{"formula": "CoIrAl2", "sg": "Fm-3m", "xc": "r²SCAN", "Co-3d N(EF) per eV per Co atom": 0.34, "Ir-5d N(EF) per eV per Ir atom": 0.23, "Al-3p N(EF) per eV per Al atom": 0.11}
{"formula": "hexagonal Mg3BN3", "xc": "a hybrid's calculation of manganese's light (HSE06 ΔSCF on r²SCAN+U's structure, scaled to measurement)", "luminescence energy of divalent manganese [eV]": 2.055}
{"formula": "YAlCO", "sg": "P63mc", "case": "(11-20) slab, 3.4 Å thick film", "xc": "r²SCAN", "surface EA [eV]": 1.80}
{"formula": "InGaZnO4", "sg": "R3m", "case": "Fe atom occupying a Ga lattice site (Fe_Ga), 1/7 substitution", "xc": "HSE06", "substitutional energy [eV]": 0.64}
{"formula": "CrMnAlB2", "sg": "Amm2", "xc": "r²SCAN", "average Cr Bader charge [e]": 0.40, "average Mn Bader charge [e]": 0.18, "average Al Bader charge [e]": 1.64, "average B Bader charge [e]": -1.11}
{"formula": "Ba2Ca2Hg2AsPBi2", "sg": "Cm", "xc": "r²SCAN0", "computed smallest valence-to-conduction band gap at the same k-point [eV]": 1.028}
{"formula": "Cd2ZnSnF8", "sg": "Cmmm", "xc": "HSE06", "computed minimum direct energy gap [eV]": 4.07, "computed Eg^SOC [eV]": 3.83, "computed smallest direct gap including spin–orbit coupling (SOC) [eV]": 4.06}
{"formula": "La2CuAu3Al4", "sg": "P-4m2", "xc": "r²SCAN", "L*": 75, "CIELAB a* (+ red, − green)": 0.00, "b*": -2, "C*": 2}
{"formula": "Mg5ZnS2Te4", "sg": "P3m1", "case": "+2.4% biaxial strain in the (0001) plane, other dimensions held", "xc": "PET-MAD-S 1.6 (machine-learned potential)", "lowest zone-centre optic mode frequency (negative when imaginary) [cm^-1]": 21.87}
{"formula": "Y2PdZn", "sg": "P4/mmm", "xc": "r²SCAN", "elastic shear modulus [GPa]": 35.2, "E [GPa]": 92.2, "Poisson coefficient": 0.31, "calculated density [g/cm3]": 6.62, "B [GPa]": 80.1, "universal anisotropy index A^U": 0.04}
{"formula": "BaSrMnS3", "sg": "Cmcm", "xc": "r²SCAN+rVV10", "net spin moment [μB/atom]": 0.00}
{"formula": "Sn2TeSe6", "sg": "C2/m", "xc": "r²SCAN+rVV10 and r²SCAN", "average ħω_LO [meV]": 20}
{"formula": "La2MgCoZn", "sg": "P4/mmm", "xc": "r²SCAN", "plasma frequency [eV]": 3.48, "rms electron group velocity at EF [×10⁵ m/s]": 3.80, "ρλ [×10⁻¹⁶ Ω m²]": 17.3, "minimum unscreened plasma frequency [eV]": 3.27, "maximum plasma frequency [eV]": 3.58, "ρ0λ along the best axis [×10⁻¹⁶ Ω m²]": 17.3}
{"formula": "MgLa2SiO6", "sg": "R-3", "xc": "PBEsol", "average volume per atom [A^3/atom]": 11.0}
{"formula": "CdZn2S3", "sg": "Cc", "xc": "HSE06", "computed minimum direct energy gap [eV]": 2.78, "computed Eg^SOC [eV]": 2.75, "calculated density [g/cm3]": 4.34, "E_compound − E_competing phases [meV per atom]": 10}
{"formula": "C12H19NO3", "sg": "P1", "xc": "r²SCAN+rVV10", "energy above the ground-state hull [meV per atom]": 118, "cohesion energy [eV per atom]": 4.58, "calculated density [g/cm3]": 1.26}
{"formula": "TlIn2Ga3I6", "sg": "C2/m", "xc": "r²SCAN+rVV10", "6s-projected electron count per Tl site in the occupied bands": 2.0, "normalized first moment of the occupied Tl 6s projected density of states about the VBM [eV]": -5.09, "6p-projected electron count per Tl site in the occupied bands": 1.0, "5s-projected electron count per In site in the occupied bands": 1.9, "normalized first moment of the occupied In 5s projected density of states about the VBM [eV]": -3.35, "5p-projected electron count per In site in the occupied bands": 1.0}
{"formula": "CaMgBr4", "sg": "P2/m", "xc": "r²SCAN+rVV10", "energy above the ground-state hull [meV per atom]": 19, "cohesion energy [eV per atom]": 3.65, "calculated density [g/cm3]": 3.61}
{"formula": "CoCuAl4", "sg": "R-3m", "xc": "HSE06", "computed band gap Eg [eV]": 0.00}
{"formula": "CF2OS", "sg": "P21/c", "case": "-1.5% biaxial strain in the (010) plane", "xc": "HSE06+D3", "longest C–neighbour distance in the first coordination sphere [Å]": 1.188}
{"formula": "Ge(100) (Fd-3m) covered by Al(100) (Fm-3m)", "xc": "r²SCAN+rVV10", "d_min (film–substrate) [Å]": 2.62, "interface dipole [eV]": -0.229}
{"formula": "C9H11NO5", "sg": "P21", "xc": "r²SCAN+rVV10 shifted to the HSE06 gap", "direct absorption edge (α = 1 μm⁻¹) [eV]": 6.14, "computed absorption onset relative to the band gap [eV]": 0.23, "direct absorption edge (α = 10 μm⁻¹) [eV]": 6.97, "direct contribution to the absorption coefficient at 589 nm [per μm]": 0.00, "ideal solar cell efficiency for a 0.5 μm thick absorber with direct absorption only [%]": 0.0}
{"formula": "YFe2Ga2B", "sg": "P4/mmm", "xc": "r²SCAN", "reflectance at a wavelength of 450 nm [%]": 42, "reflectance at a wavelength of 550 nm [%]": 43, "reflectance at a wavelength of 633 nm [%]": 44, "reflectance at a wavelength of 650 nm [%]": 45}
{"formula": "Sr3Al2Ge2", "sg": "Immm", "xc": "HSE06 + SOC", "ratio of c-axis electrical conductivity to relaxation time at 300 K without doping [×10¹⁸ per Ω m s]": 12, "ratio of c-axis electrical conductivity to relaxation time at 600 K without doping [×10¹⁸ per Ω m s]": 12, "ratio of c-axis electrical conductivity to relaxation time at 900 K without doping [×10¹⁸ per Ω m s]": 12}